DFT results

silver copper rhenium oxide (AgCuRe2O8) (space group #12) by HSE => computed electronic band gap 2.14 eV
delafossite silver iron oxide (space group #166) by GW (G0W0 from r²SCAN) => computed electronic band gap 2.05 eV [expt.: optical gap = 1.82 eV (3-layer polytype, powder, diffuse reflectance)]
magnesium mercury zinc sulfide (MgHg4Zn2S7) (space group #44) by r²SCAN => computed electronic band gap 0.73 eV
aluminum tantalum bromide (AlTaBr8) (space group #63) by DD-r²SCANH with spin-orbit coupling => computed electronic band gap 3.98 eV
Co4GaAlSn2 intermetallic (space group #47) by PBEsol+DMFT => computed electronic band gap 0.00 eV
BaCuO8Se2 (space group #2) by HSE => computed electronic band gap 4.19 eV
TiNb2C2 (space group Immm) by HSEsol+SOC => computed electronic band gap 0.00 eV
rubidium potassium zinc phosphide (Rb2K2ZnP2) (space group #166), uniaxial [1-100] strain of +1.2% by SCAN => computed electronic band gap 1.11 eV
NbRuCoGa intermetallic (space group #216) by GGA-PBEsol => computed electronic band gap 0.00 eV
Pb2MnTeO6 (space group Fm-3m) by HSE (remark: not the ground state) => computed electronic band gap 2.48 eV
Ge3SeTe2 (space group #156), -1.2% (0001) biaxial strain by r²SCAN => computed electronic band gap 0.48 eV
vanadium cobalt boride (VCoB3) (space group #63) by r²SCAN => computed electronic band gap 0.00 eV
Ba2AuSb3 (space group Fmmm) by HSE => computed electronic band gap 0.00 eV
Ba2ClO3Tm (space group #129) by HSE (remark: 4f levels left out) => computed electronic band gap 4.95 eV
cesium niobium nitride (CsNbN2) (space group #227) by HSE => computed electronic band gap 2.57 eV
CdZn2S3 (space group I-4m2) by HSE => computed electronic band gap 2.78 eV